DFT results

r2SCAN gives the neutral Vac_V defect in D022 Ni₃V (I4/mmm) (V-rich limit) an unrelaxed defect formation energy of 3.08 eV and a net magnetic moment change Δμ of 0.0 Bohr magnetons.
r2SCAN predicts that Ba₄H₁₄Mg₃ (P6̄2m) has a m_e* (DOS) of 2.0 m₀, an effective density of states in the conduction band at 300 K of 6.9e+19 cm^-3, a splitting between the lowest and second-lowest conduction bands of 0.31 eV, a hole effective mass m_p* of 1.2 m₀, a m*_DOS,h of 1.2 m₀ and a hole effective density of states (Nv) at 300 K of 3.4e+19 cm^-3.
HSE06 gives CsCuO (Cmcm) a computed bandgap of 2.2 eV.
r2SCAN gives Ca₁₆N₃₄Si₁₇ (F4̄3m) a ΔH_f of -1.4 eV/atom.
r²SCAN+D3(BJ) gives a sheet of ZrSeHI (two layers, turned 180°, Se over I) an interlayer binding energy E_b of the two sheets of 0.226 J/m^2.
r²SCAN+rVV10 predicts that the phosphorus trifluoride(101̄0) surface (P6₃mc) has a specific surface energy of 0.1 J/m^2.
HSE06 + SOC gives electrons in PMCA CZTS a Seebeck coefficient α for a doping density of 1e+18/cm³ at 900 K of -498 μV K⁻¹, a Seebeck coefficient α for a doping density of 1e+19/cm³ at 900 K of -320 μV K⁻¹ and a Seebeck coefficient α for a doping density of 1e+20/cm³ at 900 K of -147 μV K⁻¹.
r²SCAN+rVV10 shifted to the HSE06 gap predicts that C15H18N4 (P-1) has a n(0) of 2.01, an electronic dielectric constant of 4.03, a refractive index at 589 nm of 2.52, an optical anisotropy Δn in the long-wavelength limit of 0.985, a birefringence at 589 nm of 2.040 and a photon energy at which the direct absorption coefficient reaches 1 μm⁻¹ of 2.34 eV.
r2SCAN gives Ba₂GeN₂ (Cmce) a resistivity–mean free path product along the worst axis of 763 ×10⁻¹⁶ Ω m².
In the lab, Ta (Im-3m) shows a plasma energy of 6.2 eV. LDA gives body-centered cubic tantalum an electronic DOS in a window of about ±0.2 eV centered on the Fermi energy of 1.314 states/eV per atom, a mean magnitude of the group velocity on the Fermi surface of 6.217 10⁵ m/s, an isotropically averaged Drude plasma energy of 9.443 eV and a mean ρ_0 × λ over crystal directions of 3.976 10⁻¹⁶ Ω m².
r2SCAN predicts that Co₄CuNiS₈ (F4̄3m) has a mean atoms-in-molecules (AIM) basin volume for Cu of 12.9 Å^3, a mean atoms-in-molecules (AIM) basin volume for Ni of 12.6 Å^3, a mean atoms-in-molecules (AIM) basin volume for Co of 9.0 Å^3 and a mean atoms-in-molecules (AIM) basin volume for S of 18.2 Å^3.
r2SCAN predicts that SrPtAu2In (Imm2) has an interband contribution to ε_2 at 0.5 eV of 56, an interband contribution to ε_2 at 0.75 eV of 34, an interband contribution to ε_2 at 1 eV of 33, an interband contribution to ε_2 at 1.25 eV of 21, an interband contribution to ε_2 at 1.5 eV of 16 and an interband contribution to ε_2 at 2 eV of 11.
As measured, LiInSi2O6 (C2/c) has a volume of 11.19 Å³/atom (diffraction). r2SCAN predicts that LiInSi2O6 (C2/c) has a V/N of 11 Å³ per atom.
r²SCAN+U predicts that Ac2NiO4 (I4/mmm) has a ΔH_f of -3.0 eV/atom.
r²SCAN+rVV10 gives C15H20N2O2 (C2) an energy above the hull (EAH) of 146 meV/atom, a cohesive energy per atom of 4.73 eV/atom and a calculated density of 1.30 g/cm³.
r2SCAN gives CaCu₂O₄ (Pmna) (T = 600 K) a cubic anharmonic force as a percentage of the harmonic force at classical thermal displacements of 23, a 4ph percentage of the scattering rate of heat-carrying modes of 9 and a Wigner coherence term as a percentage of total κ_L of 9.